Mo<sub>5</sub>Ge<sub>3</sub> [I4/mcm, no. 140] / PET-OMat-S (machine-learned potential) / mean atomic volume: 15.3 Å³/atom
Cu3MnS4 [P-43m] / r2SCAN with spin–orbit coupling / magnetic anisotropy constant K: 0.040 MJ/m³ / magneto-crystalline anisotropy energy E<sub>MCA</sub>: 0.039 meV per magnetic atom
Al<sub>5</sub>Ni<sub>4</sub>Ru [P4/mmm, no. 123], point defect Cd<sub>Al</sub> (site 3 of 3), substituted fraction x = 1/20 / GGA-PBEsol / density of states within about 0.4 eV of the Fermi energy: 0.465 states/eV per atom
Ir<sub>2</sub>Co<sub>8</sub>Fe [C2/m, no. 12] / r²SCAN / occupation n_3d per Fe atom: 6.7 / Fe 3d-band center vs. E<sub>F</sub> (occupied states): -3.16 eV / occupation n_3d per Co atom: 7.7 / Co 3d-band center vs. E<sub>F</sub> (occupied states): -2.89 eV / occupation n_5d per Ir atom: 8.1 / Ir 5d-band center vs. E<sub>F</sub> (occupied states): -3.71 eV
SnGa<sub>2</sub>MoTa<sub>8</sub> [P4<sub>2</sub>/mmc, no. 131] / r²SCAN / net magnetic moment μ: 0.00 μB/atom
PaScLi<sub>2</sub>Te<sub>4</sub> [P2/m, no. 10] / r2SCAN+rVV10 / 3d-projected local density of states at the Fermi level per eV per scandium atom: 0.77 / 6d-projected local density of states at the Fermi level per eV per protactinium atom: 0.28 / 5f-projected local density of states at the Fermi level per eV per protactinium atom: 1.35 / 5s-projected local density of states at the Fermi level per eV per tellurium atom: 0.003 / 5p-projected local density of states at the Fermi level per eV per tellurium atom: 0.038
Cu<sub>3</sub>Y<sub>2</sub>La [P4/mmm, no. 123] / r²SCAN / shear modulus μ: 29.8 GPa / Young's modulus (Y): 78.1 GPa / Poisson's ratio: 0.31 / crystallographic density D<sub>x</sub>: 6.43 g/cc / B: 68.0 GPa / universal anisotropic index: 0.03
SnIn<sub>2</sub>Pd<sub>4</sub>La [R-3m, no. 166] / r²SCAN / imaginary dielectric function ε<sub>2</sub> (interband only) at 0.5 eV: 68 / imaginary dielectric function ε<sub>2</sub> (interband only) at 0.75 eV: 42 / imaginary dielectric function ε<sub>2</sub> (interband only) at 1 eV: 33 / imaginary dielectric function ε<sub>2</sub> (interband only) at 1.25 eV: 20 / imaginary dielectric function ε<sub>2</sub> (interband only) at 1.5 eV: 16 / imaginary dielectric function ε<sub>2</sub> (interband only) at 2 eV: 7.9
cubic PbTiO3 [Pm-3m] / r2SCAN+rVV10 / mean atomic volume: 12.1 Å³/atom; vs experimental value: PbTiO3 (P4mm): volume 12.67 Å³/atom (158 K, diffraction)
Nb2PdSe4S2 [C2/m] / r2SCAN+rVV10 / incompressibility: 44 GPa
Pd4Cu3Ga [I4/mmm] / r²SCAN / nearest-neighbour bond length d(Pd–Cu): 2.58 Å / nearest-neighbour bond length d(Pd–Ga): 2.59 Å
SrF<sub>2</sub>(110) [Fm-3m] with an Ag(110) [Fm-3m] overlayer / r2SCAN+rVV10 (remark: this method failed a lab check: work of separation) / work of separation (WoS): 0.663 J m-2
Ca5MnO6 [C2/m] / r2SCAN+U / maximum local spin magnetic moment μ<sub>spin</sub> within a sphere: 4.35 μB
PtZrS<sub>3</sub>Te [P3m1, no. 156] / HSE06+D3(BJ) / computed VBM–CBM gap: 0.29 eV
Cr<sub>3</sub>CoP<sub>6</sub>Te<sub>2</sub>O<sub>24</sub> [P1, no. 1] / r2SCAN+U / valence band effective density of states N<sub>v</sub> at room temperature: 7.9e+20 cm⁻³ / energy separation to the next valence band of the same spin: 0.01 eV / depth of the opposite-spin valence-band top below the VBM: 0.35 eV
RhLa [Cmcm, no. 63] / r²SCAN / plasma energy ħω_p along a: 2.9 eV / plasma frequency along the b axis: 2.4 eV / ħω_p,c: 3.6 eV
claudetite II (As<sub>2</sub>O<sub>3</sub>), n-type conduction / r2SCAN with spin–orbit coupling / absolute Seebeck coefficient S(T = 600 K) at doping level N = 1e+18 cm⁻³: -684 μV/K / absolute Seebeck coefficient S(T = 600 K) at doping level N = 1e+19 cm⁻³: -486 μV/K / absolute Seebeck coefficient S(T = 600 K) at doping level N = 1e+20 cm⁻³: -292 μV/K / absolute Seebeck coefficient S(T = 600 K) at doping level N = 1e+21 cm⁻³: -125 μV/K
ZrTiCo2Sb2 [Pm] / r²SCAN / electron density-of-states effective mass: 3.9 m_e / effective DOS N<sub>c</sub> (T = 300 K): 1.9e+20 cm⁻³ / energy offset of the second conduction band from the first: 0.00 eV / m<sub>h</sub>*: 1.5 m_e / m<sub>h</sub>* (DOS): 2.9 m_e / valence band effective density of states N<sub>v</sub> at room temperature: 1.2e+20 cm⁻³
CaAl3 [Pmmn] / r²SCAN / density of states at the Fermi level: 0.36 per eV per atom
HgCu<sub>2</sub>GeTe<sub>2</sub>Se<sub>2</sub> [C2, no. 5] / r2SCAN+rVV10 / solar absorptance α<sub>s</sub> (opaque): 64 % / visible transmittance T<sub>vis</sub> at a film thickness of 10 nm: 47 % / hyperbolic bandwidth: 0.00 eV / interband ε<sub>2</sub> averaged over 800–2500 nm: 7.8
C<sub>20</sub>H<sub>14</sub>F<sub>4</sub>N<sub>4</sub>O<sub>2</sub> [P-1, no. 2] / r2SCAN+rVV10 / m<sub>e</sub>*: 6.10 m_e
InCu<sub>2</sub>BS<sub>4</sub> [I-4, no. 82] / r²SCAN / ab-plane effective electron mass: 0.24 m_e / electron m* (∥ c): 0.27 m_e
Ag<sub>3</sub>SeO<sub>4</sub>F [P-43m, no. 215] / r²SCAN / average net Bader charge per Ag atom: 0.74 e / average net Bader charge per Se atom: 2.90 e / average net Bader charge per O atom: -1.09 e / average net Bader charge per F atom: -0.76 e
In<sub>4</sub>GaAsSb<sub>4</sub> [R3m, no. 160] / GGA-PBEsol / formation energy per atom: -0.06 eV per atom